Computed values

Q: What does r2SCAN meta-GGA give for YbIr (Pm-3m)?
A: The calculated density is 16.04 g/cm³, the energy above the convex hull of competing phases is 65 meV/atom, the cohesive energy is 5.20 eV atom⁻¹ and the DOS at EF is 1.67 per eV per atom.

Q: What does r²SCAN+rVV10 give for orthorhombic CuCsCl2 (Cmcm, no. 63)?
A: The electron effective mass is 0.40 m0.

Q: What does DFT (PBE) give for L12 GaPt3?
A: The formation energy per atom is -0.43 eV atom⁻¹.
Measurements on it find a formation enthalpy of -165 kJ/mol, or -0.428 eV/atom (powder, direct synthesis calorimetry at 1373 K).

Task: estimate the DFT-LDA result for zinc-blende CdS (F-43m, no. 216) (at 6 GPa).
Answer: electron effective mass 0.11 m0
In experiments on CdS (wurtzite, P63mc) at ambient pressure, the electron mass is 0.21 m_e (300 K).

Task: estimate the PET-OMat-S (machine-learned potential) result for hexagonal MgRbF3 (P6_3/mmc, no. 194) (-1.2% biaxial strain in the (0001) plane).
Answer: ΔE vs. the undeformed cell 1.599 meV/atom and mean in-plane stress (negative in compression) -1.465 GPa

Q: What does DFT (PBE) give for orthorhombic InBr (Pnma, no. 62)?
A: The magnetization M is 0.00 μ_B/atom.

Task: estimate the DFT (PBE) result for tetragonal AlLaGe (I4_1md, no. 109) (at 1 GPa) (remark: doubtful).
Answer: density of electronic states g(E) within roughly 0.2 eV on either side of the Fermi level 0.159 states/eV per atom

Task: estimate the DFT-LDA result for a sheet of PbZrS2F2 (P4mm) (3 layers).
Answer: cleavage energy 1.07 J m-2

Q: What does r²SCAN+U give for triclinic V3Fe3O10 (P-1, no. 2)?
A: The calculated density is 4.93 g/cm³ and the energy above the convex hull of competing phases is 39 meV/atom.

Task: estimate the r2SCAN meta-GGA result for NiCuAl2 (P4/mmm).
Answer: elastic-constant Debye temperature TD 512.7 K

Q: What does PBEsol+U+V (U and V by linear response) give for monoclinic Fe2YAsF4 (C2/m, no. 12) (element: Fe)?
A: The maximum atomic moment m_max within PBEsol+U+V is 3.18 μB.

Task: estimate the r²SCAN+U result for monoclinic CoCrO5P (C2/c, no. 15).
Answer: saturation magnetization 0.00 T